Computed values

MgZn4S5 in P3m1, 300 K by r2SCAN → phonon thermal conductivity (κ_ph) 20 W/(m K), phonon thermal conductivity of the isotopically pure crystal 21 W/(m K), κ_L at 100 nm grain size 7.3 W/(m K), phononic thermal diffusivity 11 mm²/s, heat capacity at constant volume (C_v) 1.84 MJ/(m³ K), heat-capacity-weighted anharmonic linewidth-to-frequency ratio in percent 1.7
Ca2Ru3CuGe4 in P-4m2 by r2SCAN (remark: metallic, and in good metals electrons carry most of the heat) → ratio of bulk to shear moduli (K/G) 2.16, v_l 4.91 km s⁻¹, transverse elastic wave velocity v_t 2.63 km s⁻¹, mean sound velocity v_m 2.94 km s⁻¹, characteristic Debye temperature Θ 334 K, minimum lattice thermal conductivity 0.83 W/(m K)
Ga2Al3PSb4 in R3m by r2SCAN → calculated bandgap energy 0.41 eV
CsLiSO4 in P21/c by HSE06 → high-frequency dielectric constant 2.28, n 1.51, double refraction 0.004, sub-gap reflectivity R 0.041, electronic contribution to the polarizability 8.13 Å³ per formula unit
cubic RbF (100) deposited on rhombohedral RbPrSe2 (10-14), lattice match 2 by r²SCAN+rVV10 with HSE06 band edges (remark: 4f levels left out) → valence-band edge of the film above that of the substrate -4.65 eV, conduction-band edge of the film above that of the substrate 0.574 eV
SrMg2Bi2 in P-3m1, Al on Mg's site by r²SCAN+rVV10 with HSE06 band edges → number of unpaired electrons (q = +1) 0.00, number of unpaired electrons (q = 0) 1
Gd12V11O36 in P-1 by r2SCAN → volume per atom 11.6 Å3/atom
cristobalite-type BPO4 in I-4 by HSE06 → high-frequency dielectric constant 2.49, n 1.58, double refraction 0.006, sub-gap reflectivity R 0.050, electronic contribution to the polarizability 4.99 Å³ per formula unit [measured: electronic permittivity = 2.7 (tetragonal I-4, single crystal, in the basal plane, 300 K, FTIR reflectivity), refractive index = 1.597 (high-cristobalite type, at 589 nm, mean index), size of the birefringence = 0.0056 (at 589 nm)]
KAgSiF6 in P312 by TPSSh → calculated largest gap near E_F 4.662 eV, calculated HOMO-LUMO gap 4.662 eV
VMn5Ru6 in Cmmm by r2SCAN → volume per atom 13.4 Å3/atom
Ba3Pt2Sb4 in C2/m by r²SCAN+rVV10 → first-neighbor distance r(Pt–Sb) 2.59 angstrom, first-neighbor distance r(Ba–Pt) 3.38 angstrom, first-neighbor distance r(Ba–Sb) 3.44 angstrom
Sc4AsS2 in Cmcm by r2SCAN → Sc-3d N(E_F) per eV per Sc atom 0.82, As-4s N(E_F) per eV per As atom 0.007, As-4p N(E_F) per eV per As atom 0.038, S-3p N(E_F) per eV per S atom 0.047
SbS2 in P2_1 by r²SCAN+rVV10 → volume per atom 24.1 Å3/atom
TaMn2FeC in P4/mmm by r2SCAN → stiffness matrix element C11 470 GPa, stiffness matrix element C12 160 GPa, stiffness matrix element C13 89.5 GPa, stiffness matrix element C33 388 GPa, stiffness matrix element C44 125 GPa, stiffness matrix element C66 140 GPa
monoclinic lanthanum vanadate, point defect Vac_{V}, growth conditions most conducive to defect formation by r²SCAN with HSE06 band edges → formation energy (E_F = E_g/2) 4.58 eV
Ta4Ga3Al in Pmm2, uniaxially strained by +1% along [001] by LDA → density of states within about 0.2 eV of the Fermi energy 0.243 states/eV per atom
BiCrO4 in P2/c by r²SCAN+U+rVV10 → total spin moment M_spin with spin–orbit coupling (SOC) 0.99 μB per formula unit
cubic ScPd3 (111) on a monoclinic Pt3Si (11-1) substrate by r²SCAN+rVV10 → ideal work of separation 3.98 J/m^2, shortest distance across the interface 2.40 angstrom, work function difference (film minus the substrate) -0.94 eV
Ta8Pd, (100)-cut slab, ~10 Å thick, outermost Ta replaced by Ti by r2SCAN (remark: doubtful) → vacuum work function 3.36 eV
CaMgScIn in F-43m, point defect Hf_{Sc}, site fraction 1/8 by PBEsol → density of states within about 0.4 eV of the Fermi energy 0.699 states/eV per atom
CuCdAlTe3 in Cm by r2SCAN → calculated bandgap energy 0.95 eV
WNi2RhPt in P21/m by r2SCAN → DOS(E_F) (with SOC) 0.72 per eV per atom, cohesive energy including spin-orbit coupling 5.56 eV per atom
Li3RaAs2 in C2/m by r2SCAN → volume per atom 22.4 Å3/atom
CaAu9Bi2 in P6_3/mmc by r2SCAN → electron occupation of the 5d subshell per gold atom 9.8, Au 5d-band center vs. E_F (occupied states) -4.39 eV, electron occupation of the 6s subshell per bismuth atom 2.0, Bi 6s-band center vs. E_F (occupied states) -10.86 eV, electron occupation of the 6p subshell per bismuth atom 3.3, Bi 6p-band center vs. E_F (occupied states) -3.14 eV
cubic Ge (110) on an orthorhombic La2TiO5 (001) substrate by r²SCAN+rVV10 → ideal work of separation 1.39 J/m^2, shortest distance across the interface 1.91 angstrom, interface dipole Δ 1.97 eV
VZr2S6 in P-31m by r²SCAN+D3(BJ) → calculated bandgap energy 0.00 eV
AsSe2 in C2 by r2SCAN → refractive index for light polarized at θ = 1° from z and φ = 0° from x 2.629, refractive index n_b (E ∥ b) 3.274, refractive index for light polarized along the a axis 3.539
AgAl7 in Fm-3m by EAM (force field) → volume per atom 16.6 Å3/atom
Ga2TeSe, isolated sheet by r²SCAN+D3(BJ) (remark: doubtful) → VBM depth below vacuum 5.34 eV
TaNi2B2 in I4/mmm by r2SCAN → density of states within about 0.2 eV of the Fermi energy 0.554 states/eV per atom, Drude plasma energy ħω_p averaged over directions 5.402 eV, basal-plane Drude plasma energy ħω_p 4.322 eV, unscreened plasma frequency along c 7.085 eV, direction-averaged resistivity scaling figure of merit (ρ_0λ) 9.194 10⁻¹⁶ Ω m², ρ_0λ within the basal plane 12.90 10⁻¹⁶ Ω m²
BeZnSe2 in P3m1, uniaxial ε_[0001] = -4.5%, ε_⊥ = 0 by TASK → calculated lowest direct bandgap 4.043 eV
MgIn2O4 in P4122, (100) surface, ending in half a plane of O over half a plane of In, half a plane of O and MgIn3O4, from the bulk band edges by HSE06 → VBM depth below vacuum 7.73 eV